Hf$_4$Ta$_2$O$_{13}$ (P$\bar{1}$); r2SCAN; electronic part of the relative permittivity at the r²SCAN level: 5.13
Re2Zn (P63/mmc); r2SCAN; magnetic moment: 0.00 μB per atom
NbRh3 (Pm-3m); r2SCAN (remark: doubtful: it includes the strain energy of another functional's geometry); heat of formation: -0.56 eV/atom
NaBaAs (P$\bar{6}$2m); r2SCAN+rVV10; heat of formation: -1.08 eV/atom
AgInSiTe$_4$ (I$\bar{4}$); HSE06; calculated minimum direct band gap: 2.09 eV
ZrCuSn$_2$ (P4/nmm); r2SCAN; intraband plasma energy at the r2SCAN level: 4.47 eV; r2SCAN square-wire resistivity ρ (w = 8 nm, T = 300 K): 42.8 μΩ-cm; ρ$_{ph}$(77 K) from Ziman's formula with r2SCAN: 5.43 μΩ-cm; r2SCAN relative temperature coefficient of the electron-phonon resistivity, d(ln ρ)/dT, at 300 K: 0.35 % per K; Drude relaxation time at 300 K (r2SCAN): 8.4 fs; resistivity ratio of the least conductive to the most conductive direction at the r2SCAN level: 1.98
Pd$_3$Zn$_4$ (Immm); r2SCAN+rVV10; charge-current spin polarization P$_j$ (majority spin positive): 0.0 %; root-mean-square band velocity at E$_F$: 10.13 10⁵ m/s; minimum plasma energy ħω_p over all directions: 5.68 eV; ρλ: 11.3 10⁻¹⁶ Ω m²; best-axis ρλ product: 8.4 10⁻¹⁶ Ω m²; ρ × λ (worst-case axis): 16.9 10⁻¹⁶ Ω m²
TlAuF$_4$ (P4/mbm); r2SCAN; heat of formation: -1.56 eV/atom
MoSi2-type Ti$_2$Pd (I4/mmm); r2SCAN; minimum optical phonon frequency ω$_{min}$ at the Γ point (imaginary modes negative): 152.4 cm-1; basal-plane ρ$_e$-ph at 300 K: 13.81 μΩ-cm; phonon resistivity ρ$_{ph}$ parallel to c at T = 300 K: 19.98 μΩ-cm; e-ph coupling constant: 0.296; conduction-electron mean free path at 300 K: 7.847 nm
L11 PtCu (R$\bar{3}$m), +2% equibiaxial strain in (0001); PBEsol; ρ$_0$ × λ (∥ c): 17.52 10⁻¹⁶ Ω m²; half-trace of the in-plane stress tensor (compression negative): 7.437 GPa
Ca in 10 nm of Ga18In18N36; VASP (HSE06 on PBE+U geometries); defect level above the VBM: 0.5262 eV; electron capture barrier height: 0.221 eV; log10 of the SRH recombination lifetime: -6.94 s; internal quantum efficiency (IQE) at a current density of 1000 A/cm²: 44.1 %
Ca$_2$MgTeO$_6$ (P$\bar{1}$); a hybrid's calculation of manganese's light (HSE06 ΔSCF on r2SCAN+U's structure, scaled to measurement); photon energy of Mn(II) emission: 2.17 eV
HgCrF$_8$ (R$\bar{3}$); r2SCAN+rVV10; ρ: 4.96 g cm⁻³; ΔE vs. competing phases: 78 meV atom⁻¹; cohesive energy: 3.10 eV/atom
CsCoHfI$_7$ (R3m); PBE; maximum local moment m$_{max}$: 2.23 μB; saturation magnetization: 0.00 T; energy change from FM to the most stable non-FM ordering: -11 meV per magnetic atom
Th$_2$PuAl$_2$ (P4/mbm); PBE; maximum local moment m$_{max}$: 5.20 μB; saturation magnetization: 0.00 T; magnitude of the spin polarisation of the Fermi-level density of states: 0.0 %; energy change from FM to the most stable non-FM ordering: -31 meV per magnetic atom
CaLuNiGe3 (Cmmm); r2SCAN; ρ: 6.91 g cm⁻³; cohesive energy: 4.45 eV/atom; density of states at the Fermi energy: 0.326 per eV per atom